DFT results

Calculations on silver scandium telluride (AgScTe₂) (P-4m2, no. 115) with PBEsol yield a softest optical mode frequency at q = 0 (negative if unstable) of 20.77 cm^-1.

Calculations on the Ag-Sn compound Ag₂Sn₃ (P-3m1, no. 164) with r2SCAN yield a softest optical mode frequency at q = 0 (negative if unstable) of 46.85 cm^-1.

With r2SCAN+D3(BJ), we obtain for C₈H₂₀AsLiO₄ (C2/c, no. 15) (at 9 GPa) a softest optical mode frequency at q = 0 (negative if unstable) of 44.52 cm^-1.

Calculations on potassium rubidium copper oxide (KRb₂CuO₂) (I4/mmm, no. 139) with SOGGA yield a softest optical mode frequency at q = 0 (negative if unstable) of 59.33 cm^-1.

Calculations on potassium thorium tin sulfide (K₂ThSnS₄) (P2/m, no. 10) with PET-MAD-S 1.6 (machine-learned potential) yield a softest optical mode frequency at q = 0 (negative if unstable) of 34.50 cm^-1.

Calculations on the La-Ag-Al compound LaAg₂Al₂ (I4/mmm, no. 139) (+2% uniaxial strain along [110]) with MACE-MPA-0 (machine-learned potential) yield a softest optical mode frequency at q = 0 (negative if unstable) of 55.48 cm^-1.

With PBEsol, we obtain for gallium orthoniobate (GaNbO₄) (I-4, no. 82) a softest optical mode frequency at q = 0 (negative if unstable) of 29.50 cm^-1, a mean clamped-ion dielectric constant of 2.462, an orientationally averaged refractive index in the long-wavelength limit of 1.569 and an optical anisotropy Δn (n_e − n_o) of 0.000.

With PBEsol, we obtain for magnesium fluorotitanate (MgTiF₆) (Fm-3m, no. 225) (on the lattice of MgZrF6) a softest optical mode frequency at q = 0 (negative if unstable) of 94.86 cm^-1, a mean clamped-ion dielectric constant of 2.177, an orientationally averaged refractive index in the long-wavelength limit of 1.475 and an optical anisotropy Δn (n_e − n_o) of 0.000.

With r2SCAN+D3(BJ), we obtain for MgI2 (R-3m) a softest optical mode frequency at q = 0 (negative if unstable) of 65.33 cm^-1, a mean phonon thermal conductivity κ_ph at a temperature of 300 K of 2.759 W/mK, a lattice thermal conductivity κ_⊥ (normal to c) at 300 K of 3.851 W/mK and a direction-averaged lattice contribution to the thermal conductivity at 300 K with every element isotopically pure of 2.761 W/mK.

Calculations on O3-lithium cobaltate (+2.4% uniaxial strain along [1-100]) with PBEsol yield a softest optical mode frequency at q = 0 (negative if unstable) of 209.9 cm^-1, a mean phonon thermal conductivity κ_ph at a temperature of 300 K of 23.67 W/mK, a lattice thermal conductivity κ_⊥ (normal to c) at 300 K of 32.43 W/mK, a c-axis lattice thermal conductivity at 300 K of 6.158 W/mK and a direction-averaged lattice contribution to the thermal conductivity at 300 K with every element isotopically pure of 24.05 W/mK. In experiments on unstrained LiCoO2 (R-3m), the thermal conductivity is 4 W/(m K) (polycrystal, 280 K, steady-state).

With PBEsol, we obtain for molybdenum ruthenium iridium oxide (MoRuIrO₆) (P3m1, no. 156) (+1% biaxial strain in the (0001) plane, other dimensions held) a softest optical mode frequency at q = 0 (negative if unstable) of 144.1 cm^-1.

With PET-OMAD-S (machine-learned potential), we obtain for SrCuO2 (Cmcm) (-3% biaxial strain in the (010) plane) a softest optical mode frequency at q = 0 (negative if unstable) of 79.30 cm^-1.

With rVV10, we obtain for GaCl (C2/m) (remark: doubtful: it relaxed to a cell whose proportions differ from the given one's by over 8%) a softest optical mode frequency at q = 0 (negative if unstable) of 50.40 cm^-1.

With HISS, we obtain for the Mg-Nb-Ni compound MgNb₂Ni₃ (P4/mmm, no. 123) (on the lattice of MgNb2Ir3) a softest optical mode frequency at q = 0 (negative if unstable) of 63.02 cm^-1.

With PBEsol, we obtain for wurtzite GaN (P63mc) (+1% biaxial strain in the (10-10) plane) a softest optical mode frequency at q = 0 (negative if unstable) of 136.0 cm^-1, a mean clamped-ion dielectric constant of 5.992 and an orientationally averaged refractive index in the long-wavelength limit of 2.448. Experimentally, unstrained GaN (hexagonal, P63mc) has an electronic permittivity of 5.35 (298 K) and a refractive index of 2.4.

Calculations on MgAlInHfO₆ (R3, no. 146) with MACE-MPA-0 (machine-learned potential) yield a softest optical mode frequency at q = 0 (negative if unstable) of 151.6 cm^-1.

With PBEsol, we obtain for SrAlInSnO₆ (R3, no. 146) (-1% biaxial strain in the (11-20) plane) a softest optical mode frequency at q = 0 (negative if unstable) of 106.6 cm^-1, a mean clamped-ion dielectric constant of 3.501 and an orientationally averaged refractive index in the long-wavelength limit of 1.871.

With PBEsol, we obtain for the Ti-Cu compound TiCu₃ (Pmmn, no. 59) (-1% uniaxial strain along [100]) a softest optical mode frequency at q = 0 (negative if unstable) of 119.5 cm^-1.

With WC, we obtain for magnesium gallium carbide (Mg₃GaC) (Pm-3m, no. 221) a softest optical mode frequency at q = 0 (negative if unstable) of 132.4 cm^-1.

With r2SCAN, we obtain for hexagonal niobium diboride (+1.6% biaxial strain in the (10-10) plane) a softest optical mode frequency at q = 0 (negative if unstable) of 386.8 cm^-1.

With LDA, we obtain for the Ti-Co-In compound Ti₂CoIn (F-43m, no. 216) a softest optical mode frequency at q = 0 (negative if unstable) of 162.0 cm^-1.

With MACE-MPA-0 (machine-learned potential), we obtain for the Mo-Cr compound MoCr₇ (I4/mmm, no. 139) (-2% biaxial strain in the (001) plane) a softest optical mode frequency at q = 0 (negative if unstable) of 161.2 cm^-1.

Calculations on rhodium gallium sulfide (RhGaS) (Pmn2₁, no. 31) (+2% uniaxial strain along [010]) with HSE06 yield a softest optical mode frequency at q = 0 (negative if unstable) of 84.81 cm^-1.

Calculations on LaScRu (P4/nmm) with PBEsol yield a softest optical mode frequency at q = 0 (negative if unstable) of 78.49 cm^-1, a 300 K lattice-scattering resistivity in the basal plane of 54.42 μΩ cm, a phonon-limited resistivity along the c axis at 300 K of 44.31 μΩ cm, a λ_e-ph of 0.377 and an electron mean free path at 300 K of 4.053 nm.